SnMoF6 (space group C2/m) was studied in r2SCAN+U, where its mean spins with what they induce (Mo) equals 2 μB.

Within HSE06, CsCoVF6 (space group P-1) is found to have a sizes of the largest moments within atomic spheres (Co) of 2.64 μB and a sizes of the largest moments within atomic spheres (V) of 1.53 μB.

KHg(SO4)2 (space group P-3) was studied in HSE06, where its calculated gap of one spin equals 5.17 eV.

Within r2SCAN with HSE06 band edges, the point defect V_{B} in BiB2O4F (space group P3_2) (lattice site 3a (0.02 0.4 0.45), growth environment most favourable for its incorporation) (remark: further charges may be stable) is found to have a formation energy with Fermi level at valence band top (charge -3) of 11.00 eV.

Within r2SCAN+rVV10, C8H7KO2Se (space group P2_1/c) is found to have an elastic constant (C46) of -1.4 GPa.

C10H10Cl2HgN6O2 (space group P-1) (at 6 GPa) was studied in r2SCAN+rVV10, where its volume equals 8.9 Å³/atom. Experimentally, C10H10Cl2HgN6O2 (P-1) at ambient pressure has a volume of 11.54 Å³/atom (298 K, diffraction).

Electrons in the conduction band of ZnSnSbAs (space group R3m) was studied in r2SCAN+SOC (remark: The undoped crystal's own electrons and holes change the coefficient by 10 μV/K or more up to 10¹⁹ per cm³ at 300 K, up to 10¹⁹ at 600 K and up to 10²⁰ at 900 K, and the second set's often at heavier doping and lower temperature too. Those values hang on the overlap, and on giving electrons and holes the same relaxation time. r2SCAN can close a real gap. HSE06 gives these bands a gap of 0.24 eV), where its highest power factor over relaxation time (with a coefficient of at least 100 microvolt per K, 900 K) equals 37 ×10¹⁰ W/(m K² s).

Within r2SCAN, Mg2Sn3O8 (space group C2/m) (at T = 600 K) is found to have a lattice thermal conductivity within one 100 nm grain (a) of 2.4 W/(m K), a lattice thermal conductivity within one 100 nm grain (b) of 4.5 W/(m K) and a lattice thermal conductivity within one 100 nm grain (c) of 5.3 W/(m K).

Within r2SCAN, ZrCoBi (space group F-43m) is found to have a shear modulus of 70.0 GPa, a Young's modulus of 178 GPa, a Poisson ratio of 0.27, a density of 10.1 g/cm³, a hydrostatic bulk modulus of 131 GPa and a universal anisotropy index of 0.36. As measured, it has a Poisson's ratio of 0.278 (polycrystal, 295 K, ultrasonic speeds of sound).

Within r2SCAN, Ta6PtAg (space group Pm-3) is found to have an energy of formation of -0.10 eV/atom.

Ti3O5 (space group Cmc21) was studied in r2SCAN+U, where its shear modulus equals 64.4 GPa, its Young's modulus equals 173 GPa, its Poisson ratio equals 0.34, its density equals 3.92 g/cm³, its hydrostatic bulk modulus equals 178 GPa and its universal anisotropy index equals 0.83. In experiments on Ti3O5 (monoclinic, C2/m), the density is 4.24 g/cm³ (X-ray density).

Within r2SCAN, CaYIrGe2 (space group C2/m) is found to have a field gradient Vzz (Ca) of -1.06 ×10²¹ V/m², a field gradient's asymmetry (Ca) of 0.40, a quadrupole coupling size (Ca) of 1.04 MHz, a highest NQR line (Ca) of 0.220 MHz, a field gradient Vzz (Y) of -4.19 ×10²¹ V/m² and a field gradient's asymmetry (Y) of 0.18.

Within r2SCAN+U, Lu16Cu15MnO48 (space group P1) (remark: the magnetic order is undecided) is found to have a largest atomic moment of 2.59 μB, a magnetisation of 0.05 T and a lead of parallel spins over the best other order of 0.0 meV per magnetic atom.

ordered Hf0.375Zr0.625N (space group R-3m) was studied in r2SCAN, where its energy of formation equals -1.92 eV/atom.

Within r2SCAN+SOC, valence-band holes in KNaSO4 (space group P-3m1) (remark: The holes are so heavy that they may hop rather than move in bands, which the calculation assumes) is found to have a Seebeck coefficient at 900 K (doping 1e+18 per cm³) of 898 μV/K, a Seebeck coefficient at 900 K (doping 1e+19 per cm³) of 700 μV/K, a Seebeck coefficient at 900 K (doping 1e+20 per cm³) of 501 μV/K and a Seebeck coefficient at 900 K (doping 1e+21 per cm³) of 303 μV/K.

Within r2SCAN+rVV10 with HSE06 band edges, WC-type ZrTe (10-10) deposited on tetragonal CaMoO4 (001) (remark: this method failed a lab check: a barrier's change between two metals on one substrate) is found to have an electron barrier of 0.99 eV and a hole barrier of 3.83 eV.

Within HSE06+SOC, valence-band holes in Sr2HfSnO6 (space group P2_1/c) is found to have a Seebeck coefficient at 300 K (doping 1e+18 per cm³) of 752 μV/K, a Seebeck coefficient at 300 K (doping 1e+19 per cm³) of 554 μV/K, a Seebeck coefficient at 300 K (doping 1e+20 per cm³) of 356 μV/K and a Seebeck coefficient at 300 K (doping 1e+21 per cm³) of 167 μV/K.

NH4CaCl3 (space group Pmc2_1) was studied in r2SCAN, where its shear modulus equals 13 GPa and its Young's modulus equals 35 GPa.

Within HSE06, NaCo(CO3)(SO4) (space group P1) is found to have a calculated least direct gap of 2.04 eV.

TaRh6Be5 (space group Immm) was studied in r2SCAN, where its permittivity at 633 nm (ε1) equals 3.6 and its permittivity at 633 nm (ε2) equals 20.

CsHSe (space group R3m) was studied in PET-OMAD-S (machine-learned potential), where its lowest optical phonon at the zone centre (negative if imaginary) equals 59.93 cm⁻¹.

Within r2SCAN, the (110) surface of CuMnCrO4 (space group Imma) (ending in MnCrO2 over 2 O, from the bulk band edges) is found to have a surface ionization energy of 5.07 eV.

CrSiSe3 (space group R-3) was studied in r2SCAN+rVV10, where its rms displacement at 298 K (Cr, c) equals 0.109 Å, its rms displacement at 298 K (Cr, perpendicular to c) equals 0.083 Å, its rms displacement at 298 K (Si, c) equals 0.114 Å, its rms displacement at 298 K (Si, perpendicular to c) equals 0.084 Å, its rms displacement at 298 K (Se, c) equals 0.111 Å and its rms displacement at 298 K (Se, perpendicular to c) equals 0.086 Å.

ScNbRh4 (space group F-43m) was studied in r2SCAN, where its lowest optical phonon at the zone centre (negative if imaginary) equals -111.2 cm⁻¹.

B2 LuZn was studied in r2SCAN, where its calculated band gap equals 0.00 eV.

SnSb2Te4 (space group R-3m) was studied in HSE06+SOC, where its undoped Seebeck coefficient (a, 300 K) equals -7 μV/K, its undoped Seebeck coefficient (a, 600 K) equals 45 μV/K, its undoped Seebeck coefficient (a, 900 K) equals 49 μV/K, its undoped Seebeck coefficient (c, 300 K) equals 184 μV/K, its undoped Seebeck coefficient (c, 600 K) equals 348 μV/K and its undoped Seebeck coefficient (c, 900 K) equals 278 μV/K.

Sn4AsTe3 (space group P4/mmm) was studied in r2SCAN+rVV10, where its reflectance (450 nm) equals 73 %, its reflectance (550 nm) equals 74 %, its reflectance (633 nm) equals 77 % and its reflectance (650 nm) equals 76 %.

Within r2SCAN+rVV10, ordered MoSe0.5S1.5 (space group P3m1) is found to have a volume of 18.7 Å³/atom.

Ca4GeSi (space group R-3m) was studied in r2SCAN, where its mean phonon frequency (Ca) equals 156 cm-1, its mean phonon frequency (Ge) equals 129 cm-1 and its mean phonon frequency (Si) equals 215 cm-1.

NbRu2Zn (space group P4/mmm) was studied in r2SCAN, where its states at the Fermi level equals 0.53 per eV per atom.

Within r2SCAN, YCd3 (space group Cmcm) is found to have an interband ε2 (0.5 eV) of 64, an interband ε2 (0.75 eV) of 44, an interband ε2 (1 eV) of 33, an interband ε2 (1.25 eV) of 31, an interband ε2 (1.5 eV) of 24 and an interband ε2 (2 eV) of 14.

Within r2SCAN, Ag5VS4F2 (space group Amm2) is found to have an electron Frohlich coupling of 1.00, an electron polaron binding of 27 meV, an electron polaron mass of 1.0 m_e and a mean longitudinal polar phonon of 26 meV.